Calculated properties

## niobium disulphide [R-3m, no. 166]
DFT (LDA) results
lowest q = 0 optical phonon frequency ν_opt (minus sign if imaginary): 230.7 cm^-1

## TbCu(SO4)(OH)3 [Pnma]
DFT-r2SCAN results
volume: 10.6 Å3/atom
lab value: volume 10.64 Å³/atom (223 K, diffraction)

## AlTa3C2 [P63/mmc, no. 194]
DFT-r2SCAN results
net magnetic moment μ: 0.00 μB per atom

## FeP3 [P-1]
r2SCAN + spin-orbit coupling results
remark: The undoped crystal's own electrons and holes change the coefficient by 10 μV/K or more up to 10¹⁸ per cm³ at 600 K and up to 10¹⁹ at 900 K, and the second set's often at heavier doping and lower temperature too. Those values, of which some even have their sign reversed, hang on the gap, and on giving electrons and holes the same relaxation time. r2SCAN usually makes a gap too narrow
thermopower S (undoped, best-conducting direction, 600 K): -99 uV/K
thermopower S (undoped, best-conducting direction, 900 K): -94 uV/K
S (undoped, second-best conducting axis, 600 K): -383 uV/K
S (undoped, second-best conducting axis, 900 K): -221 uV/K
Seebeck coefficient S of the undoped material at 600 K along the principal axis of lowest conductivity: -271 uV/K
Seebeck coefficient S of the undoped material at 900 K along the principal axis of lowest conductivity: -61 uV/K

## dibarium trisilicate [P21/c, no. 14]
DFT-r2SCAN results
F_vib(50 K): 84 meV/atom
F_vib(100 K): 82 meV/atom
F_vib(200 K): 71 meV/atom
F_vib(298 K): 54 meV/atom
F_vib(600 K): -31 meV/atom
F_vib(1000 K): -195 meV/atom

## RuAg3Br6Cl2 [C2/m, no. 12]
r2SCAN+rVV10 results
mean Bader charge on silver atoms: 0.65 e
mean Bader charge on ruthenium atoms: 1.06 e
mean Bader charge on bromine atoms: -0.34 e
mean Bader charge on chlorine atoms: -0.50 e

## Al4Au4Mg5 [I4/m, no. 87]
DFT-r2SCAN results
unscreened intraband plasma energy: 5.77 eV
minimum unscreened plasma energy over polarizations: 5.23 eV
lowest plasmon energy: 11.98 eV
plasmonic figure of merit −ε′/ε″ at 633 nm: 1.0
opaque-surface solar absorptance α_sol: 21 %
visible transmittance T_vis at a film thickness of 10 nm: 20 %

## Bi2Ca6AsP [P21/c, no. 14]
r2SCAN+rVV10 results
ΔE_hull: 6 meV/atom
atomization energy per atom: 3.72 eV per atom
crystallographic density Dx: 4.01 g/cm3
DFT+SOC formation energy: -1.205 eV per atom

## ordered GaSb0.75As0.25(1 0 2) slab [I-42m, no. 121]
r2SCAN+rVV10 results
surface energy σ: 0.71 J/m2

## RuAl(111)/Rb2PbCl6(111)
r2SCAN+rVV10 with HSE06 band edges results
remark: this method failed a lab check: a barrier's change between two metals on one substrate
φBn: -0.420 eV
φBp: 2.70 eV

## a-B-N (44 at.% N, balance B, mass density 2.359 g cm⁻³)
DFT-r2SCAN results
remark: a learned potential made the glass
low-frequency dielectric constant: 7.603

## Au3SbS3 [R3c, no. 161], As on the S site
r2SCAN with HSE06 band edges results
photoluminescence linewidth at 300 K for recombination of a conduction-band electron with the defect in charge state 0: 0.26 eV

## diplatinum silicide [I4/mmm, no. 139], uniaxial strain ∥ [001]: +2%
rev-vdW-DF2 results
lowest q = 0 optical phonon frequency ν_opt (minus sign if imaginary): 123.0 cm^-1

## Ga3Co4Fe [R-3m, no. 166]
DFT-r2SCAN results
B0: 177 GPa

## Ag4Pd4Ge [I4/mmm]
MACE-MPA-0 (machine-learned potential) results
remark: without LO-TO splitting
highest-frequency Γ mode without LO–TO splitting: 168 cm^-1

## Pd3SrSb [Imma, no. 74]
DFT-r2SCAN results
Vzz(Sr): 1.28 ×10²¹ V/m²
asymmetry parameter η of the Sr EFG tensor: 0.20
modulus of the strontium nuclear quadrupole coupling e²Qq/h: 9.42 MHz
highest ν_NQR(Sr): 1.57 MHz
Vzz(Sb): 12.0 ×10²¹ V/m²
asymmetry parameter η of the Sb EFG tensor: 0.25